What is the first electron affinity of Co? It is 64 kJ/mol.

What is the first electron affinity of Ni? It is 112 kJ/mol.

The element Cu has a first electron affinity of 119 kJ/mol.

The first electron affinity of Zn is not positive, as its atom forms no stable anion.

The measured first electron affinity of Ga is 29 kJ/mol.

Tables give the first electron affinity of Ge as 119 kJ/mol.

What is the first electron affinity of As? It is 78 kJ/mol.

What is the first electron affinity of Se? It is 195 kJ/mol.

The first electron affinity of Br is 325 kJ/mol.

What is the first electron affinity of Kr? It is zero or negative, since the atom doesn't bind an extra electron.